DFT results

yttrium heptatantalate (YTa₇O₁₉) (P-6c2, hexagonal) (biaxially strained by +1% in the (0001) plane) was studied in hybrid DFT (HSE06), where its calculated band gap equals 4.79 eV. Within an optimally tuned hybrid with spin-orbit coupling, PbGa₂O₅ (P2₁/c, monoclinic) is found to have a calculated band gap of 2.83 eV. Mg₂GaO₂(BO₃) (Pbam, orthorhombic) was studied in hybrid DFT (HSE06), where its calculated band gap equals 6.08 eV. Ag₂InGaO₄ (P2/m, monoclinic) was studied in hybrid DFT (HSE06), where its calculated band gap equals 1.68 eV. HfTaN (Cmmm, orthorhombic) (constrained to the HfZrN lattice) was studied in r2SCAN-L, where its calculated band gap equals 0.00 eV. V3Ni (Pm-3n) was studied in DFT-PBEsol, where its calculated band gap equals 0.00 eV. When it is measured, the band gap is 0 eV (A15, a metal, no gap). Within DFT (r2SCAN), Na₂GeN₂ (I4/mmm, tetragonal) (biaxially strained by +0.75% in the (100) plane) is found to have a calculated band gap of 0.80 eV. Within G0W0 with spin-orbit coupling, Ta3Sb5O16 (P1) is found to have a calculated band gap of 4.38 eV. Within LAK, infinite-layer LaNiO₂ (at a pressure of 15 GPa) is found to have a calculated band gap of 0.00 eV. The (010) surface of Ag₂In₂GeO₆ (C2/m, monoclinic) (9.5 Å thin film) was studied in HISS, where its calculated band gap equals 2.39 eV. Within r2SCAN+D3(BJ), indium monotelluride (InTe) (Cm, monoclinic) is found to have a calculated band gap of 0.76 eV. Measurements on InTe (I4/mcm) find a band gap of 0.22 eV (polycrystal, optical absorption). Gd₃GaO₆ (Cmc2₁, orthorhombic) was studied in DFT (r2SCAN), where its calculated band gap equals 4.12 eV. Within hybrid DFT (HSE06), 1T-PdS2 (P-3m1) is found to have a calculated band gap of 0.00 eV. As measured, PdS2 (Pbca) has a band gap of 0.7 eV. CsUF₅ (Imma, orthorhombic) was studied in hybrid DFT (HSE06), where its calculated band gap equals 3.74 eV. Within GW (G₀W₀@r2SCAN), alpha-silver metavanadate is found to have a calculated band gap of 3.30 eV. CaCuF₅ (C2/c, monoclinic) was studied in hybrid DFT (HSE06), where its calculated band gap equals 3.59 eV. Sr₃La(CN₂)₂F₅ (Cm, monoclinic) was studied in hybrid DFT (HSE06), where its calculated band gap equals 5.42 eV. Within hybrid DFT (HSE06), Ba₂HfS₄ (I4/mmm, tetragonal) is found to have a calculated band gap of 1.61 eV. MgZn₂S₂Te (Imm2, orthorhombic) was studied in DD-r2SCANH, where its calculated band gap equals 2.54 eV. Pd2CdZn6 (P-62m) was studied in hybrid DFT (HSE06), where its calculated band gap equals 0.00 eV. Within hybrid DFT (HSE06), the (10-10) surface of Sc6RuGe2 (P-62m) (18.7 Å film) is found to have a calculated band gap of 0.00 eV. BaAg₂Te₂Se₆ (P-1, triclinic) was studied in hybrid DFT (HSE06), where its calculated band gap equals 1.07 eV. Pb₄Sn₄Se₅STe₂ (Fmm2, orthorhombic) was studied in DFT-PBEsol, where its calculated band gap equals 0.00 eV. Ba₅SbP₂ (I4/mcm, tetragonal) was studied in hybrid DFT (HSE06), where its calculated band gap equals 0.08 eV. NbV₂S₆ (C2/m, monoclinic) was studied in hybrid DFT (HSE06), where its calculated band gap equals 0.00 eV. CdZn3Se4 (I-42m) was studied in hybrid DFT (HSE06), where its calculated band gap equals 2.16 eV. Experimentally, CdZn3Se4 (alloy, F-43m) has a band gap of 2.46 eV (film, 15 K, photoluminescence). Within hybrid DFT (HSE06), Cs₃Pb₂NpSe₆ (C2/m, monoclinic) is found to have a calculated band gap of 0.00 eV. Rb₃Tl₃MgCl₈ (R-3m, rhombohedral) was studied in hybrid DFT (HSE06), where its calculated band gap equals 4.80 eV. orpiment (arsenic trisulfide) was studied in r2SCAN+rVV10, where its calculated band gap equals 2.08 eV. Measurements on it find a band gap of 2.5 eV (monoclinic). BiInAs₂ (R3m, rhombohedral) was studied in hybrid DFT (HSE06), where its calculated band gap equals 0.00 eV. Within hybrid DFT (HSE06), Hf₂ZrS₆ (C2/m, monoclinic) is found to have a calculated band gap of 1.69 eV. Within DFT (r2SCAN), LaAl (Pbcm, orthorhombic) is found to have a calculated band gap of 0.00 eV. In the lab, LaAl (Cmcm) shows a band gap of 0 eV (a metal, no gap).